Calculated properties

## Ba5Zn2(BO3)4F2 (C2/c, no. 15), temperature: 300 K
r²SCAN results
median free path of the heat carriers: 14 nm
median speed of heat-carrying phonons: 2.1 km s⁻¹
median relaxation time τ of the heat carriers: 6.6 ps

## Sc3VO6 (R-3, no. 148)
r2SCAN+U results
square root of the per-axis mean-square displacement (MSD) of Sc at 0 K: 0.040 angstrom
square root of the per-axis mean-square displacement (MSD) of V at 0 K: 0.037 angstrom
square root of the per-axis mean-square displacement (MSD) of O at 0 K: 0.055 angstrom

## NbO(PO4) (P4/n, no. 85), temperature: 300 K
r²SCAN results
κ_L ∥ a (within one 100 nm grain): 7.9 W/mK
lattice thermal conductivity κ_L of an individual 100 nm crystallite along the b axis: 7.9 W/mK
intragranular κ_lat along the c axis (grain size 100 nm): 4.8 W/mK

## BaMoO3(111) [Pm-3m] contact on MoTe2(0001) [P63/mmc]
r2SCAN+rVV10 with HSE06 band edges results
remark: this method failed a lab check: a barrier's change between two metals on one substrate
n-type Schottky barrier height: 0.506 eV
p-type Schottky barrier height: 0.702 eV

## C13H8BrNOS (P21, no. 4)
r2SCAN+rVV10 results
C11: 23.0 GPa
C12: 7.3 GPa
C13: 10.7 GPa
C22: 14.0 GPa
C23: 7.6 GPa
C33: 15.9 GPa

## orthorhombic PrBO3, temperature: 300 K
r²SCAN results
lattice contribution to the thermal conductivity parallel to a: 4.2 W/mK
κ_L,b: 4.1 W/mK
κ_lat (c axis): 4.3 W/mK

## LaY5Al4 (P4/mmm, no. 123)
r²SCAN results
ħω_p (intraband, unscreened): 2.81 eV
minimum Drude plasma frequency over polarization directions: 2.03 eV
first (lowest) plasmon energy: 12.86 eV
−ε_1/ε_2 at 633 nm: 0.12
percentage of solar radiation absorbed by an opaque slab: 40 %
T_vis of a 10 nm film: 18 %

## Si2O3Br2 (C2, no. 5)
r²SCAN results
E_f: -2.23 eV atom⁻¹

## YMgPt2Zn2 (P-3m1, no. 164)
r²SCAN results
plasma frequency: 5.43 eV
rms Fermi velocity ⟨v_F²⟩^(1/2): 7.68 ×10⁵ m/s
bulk resistivity × electron mean free path: 14.0 ×10⁻¹⁶ Ω m²
lowest plasma frequency ω_p: 4.08 eV
max. plasma freq.: 6.00 eV
electrical resistivity times electron mean free path (ρ·λ) for transport along the best axis: 11.5 ×10⁻¹⁶ Ω m²

## NaMg2AlTe4 (I-42m), at 1.5 GPa
GGA-PBEsol results
frequency of the lowest Γ-point optical mode (negative values denote imaginary frequencies): 35.37 cm^-1
relative permittivity ε_r (electronic contribution, averaged over directions): 5.948
polarization-averaged long-wavelength refractive index: 2.439
extraordinary minus ordinary refractive index: -0.028

## La2Y2O4TeSe (Amm2, no. 38), -1% isotropic strain within the (001) plane
GGA-PBEsol results
frequency of the lowest Γ-point optical mode (negative values denote imaginary frequencies): 67.95 cm^-1
relative permittivity ε_r (electronic contribution, averaged over directions): 6.763
polarization-averaged long-wavelength refractive index: 2.601

## HgIn2S4 (Fd-3m)
r²SCAN results
shear modulus: 22.9 GPa
Young's modulus E: 62.1 GPa
Poisson's ratio σ: 0.36
volumetric mass density: 5.66 g/cm3
bulk modulus B: 72.3 GPa
A_U: 2.1
measured: density 5.79 g/cm³ (spinel, directly measured density)

## Mn5PdPt6 (Immm, no. 71)
r²SCAN results
E_f: -0.67 eV atom⁻¹

## FrKPo4 (P4/mmm, no. 123)
r2SCAN+rVV10 results
electric field gradient V_zz at Fr: -24.8 ×10²¹ V/m²
quadrupole asymmetry parameter for francium: 0.00
electric field gradient V_zz at K: -1.12 ×10²¹ V/m²
quadrupole asymmetry parameter for potassium: 0.00
magnitude of C_Q(K): 1.63 MHz
K NQR frequency ν_NQR (highest line): 0.816 MHz

## Y2S3 (Fddd, no. 70), fixed Sc2S3 cell
HSE results
computed E_g (direct): 1.867 eV
median photon energy of the optical transitions: 6.633 eV
measured: unstrained Y2S3 (monoclinic, P21/m): band gap 2.58 eV

## ZrTi2O6 (P-31m, no. 162)
r²SCAN results
net spin moment: 0.00 μ_B/atom

## Hf0.1818Si0.1818N0.1818O0.4545 glass, fluorine interstitial
HSE results
remark: this method failed its lab check in oxides; a learned potential made the glass; the carrier often lies away from the defect
σ of ε(0/-1) − E_VBM over sites: 0.19 eV

## MgIn2Te4 (I-42m, no. 121)
r2SCAN+rVV10 results
magnitude of C_Q(In): 19.2 MHz
In NQR frequency ν_NQR (highest line): 3.19 MHz
electric field gradient V_zz at Te: -32.6 ×10²¹ V/m²
quadrupole asymmetry parameter for tellurium: 0.54

## bodieite (Bi2(SO4)(TeO3)2), carbon substitutional on oxygen, Wyck. 8f, x/a = 0.2, y/b = 0.39, z/c = 0.01
r2SCAN with HSE06 band edges results
remark: further charges may be stable
transition level (4+/3+) above E_v: 2.01 eV
transition level (4+/3+) below E_c: 2.93 eV
triple donor level (3+/2+) above E_v: 2.03 eV
triple donor level (3+/2+) below E_c: 2.91 eV
transition level (2+/2-) above E_v: 2.81 eV
transition level (2+/2-) below E_c: 2.13 eV

## Ca2RuGa (R3m)
r2SCAN+rVV10 results
volume-normalised absorption cross-section of a small spherical particle in water over 400–700 nm: 25 μm²/μm³
volume-normalised absorption cross-section of a small spherical particle in water over 700–1350 nm: 8.1 μm²/μm³

## PtIrO4 (I41md, no. 109)
r²SCAN results
mean atoms-in-molecules (AIM) basin volume for Pt: 12.3 Å^3
mean atoms-in-molecules (AIM) basin volume for Ir: 12.0 Å^3
mean atoms-in-molecules (AIM) basin volume for O: 10.1 Å^3

## Cs2SnS3 (C2/m, no. 12), temperature: 300 K
r2SCAN+rVV10 results
κ_L ∥ a (within one 100 nm grain): 0.37 W/mK
lattice thermal conductivity κ_L of an individual 100 nm crystallite along the b axis: 0.56 W/mK
intragranular κ_lat along the c axis (grain size 100 nm): 0.36 W/mK

## Mg3Mo2O8(SeO3) (P-1, no. 2)
r2SCAN shifted to the HSE06 gap results
589 nm refractive index for polarization 37° off the c-axis: 2.04
n (λ = 589 nm, E at 35° to b): 2.09
n (λ = 589 nm, E at 35° to a): 2.11

## AsTeCl (P63mc)
LDA results
frequency of the lowest Γ-point optical mode (negative values denote imaginary frequencies): 27.02 cm^-1

## Ti2TaAuC (P4/mmm, no. 123)
r²SCAN results
Curie point: 81 K
mean-field transition temperature T_MF: 98 K
Θ_CW: 98 K
magnon bandwidth: 177 meV

## Sc2O2S (P63/mmc, no. 194)
PBEsol, with the gap widened to HSE06's results
ε_∞ (scissor-corrected to the HSE06 gap): 5.5
static permittivity ε_s (HSE06-corrected band gap): 17.2

## WB4 (P63/mmc, no. 194)
MS2 results
incompressibility: 311 GPa
measured: WB4 (hexagonal hP10, P63/mmc): bulk modulus 262.5 GPa (single crystal, 295 K, single-crystal X-ray diffraction under pressure to 54 GPa)

## AgBr2 (C2/m, no. 12)
r2SCAN+rVV10 results
Ag 4d PDOS at E_F (states/eV/Ag atom): 0.53
Br 4p PDOS at E_F (states/eV/Br atom): 0.73

## Mg(VO)2(PO4)2 (C2/m, no. 12)
r2SCAN+U results
Néel transition temperature: 1.8 K
mean-field transition temperature T_MF: 4.0 K
Θ_CW: -0.058 K

## Sc4Ni5Al (P4/mmm)
r²SCAN results
position of the reflectivity dip: 480 nm
R at the reflectance dip: 36 %

## La23Mg4Rh7 (P63mc, no. 186)
r²SCAN results
density of electronic states at ε_F: 1.02 per eV per atom

## CaLaON (P4/mmm), holes
HSE06 with spin–orbit coupling results
thermopower at 300 K for a doping level of 1e+18 cm⁻³: 449 μV K⁻¹
thermopower at 300 K for a doping level of 1e+19 cm⁻³: 258 μV K⁻¹
thermopower at 300 K for a doping level of 1e+20 cm⁻³: 108 μV K⁻¹
thermopower at 300 K for a doping level of 1e+21 cm⁻³: 43 μV K⁻¹